DFT results

r2SCAN+D3(BJ) run on rhombohedral elemental sulfur [R-3] finished: theoretical min. direct gap = 2.245 eV
evGW0@PBEsol run on BaSr3O8 [Fmmm], -3% uniaxial strain along [001] finished: theoretical min. direct gap = 5.243 eV
GGA-PBEsol run on Zr3Pt2NiSi3 [Imm2] finished: theoretical min. direct gap = 1.004 eV
HSE run on MgSnN2 [Pna21], (100) surface, 14.8 Å film finished: theoretical min. direct gap = 1.335 eV; vs lab value: bulk MgSnN2 (alloy, Fm-3m): band gap = 2.3 eV
GW (G₀W₀@HSE06) run on Cs2SiF6 [Fm-3m] finished: theoretical min. direct gap = 11.63 eV
DFT-LDA run on ordered AlAs0.5P0.5 [R3m] finished: theoretical min. direct gap = 2.091 eV
TASK run on MgPb3Sn2S6 [P3m1], on the lattice of MgPb3Sn2Se6 finished: theoretical min. direct gap = 1.783 eV
SCAN run on H-type lanthanum pyrosilicate, +1.6% uniaxial strain along [010] finished: theoretical min. direct gap = 5.473 eV
PBEsol+D3(BJ) run on MgZnO2 [P-4m2], -2% uniaxial strain along [001] finished: theoretical min. direct gap = 1.929 eV; vs lab value: MgZnO2 (alloy, P63mc): band gap = 4.5 eV (film)
GW (G₀W₀@HSE06) run on NaLi2P [Fm-3m] finished: theoretical min. direct gap = 3.894 eV
vdW-DF3-opt2 run on CsYZnSe3 [Cmcm], on the lattice of CsYCdSe3 finished: theoretical min. direct gap = 2.020 eV; vs lab value: unstrained CsYZnSe3 (Cmcm): band gap = 2.29 eV ((001) face, optical)
B3PW91 run on β-NbNO finished: theoretical min. direct gap = 3.227 eV; vs lab value: NbNO (P21/c): band gap = 2.1 eV (film)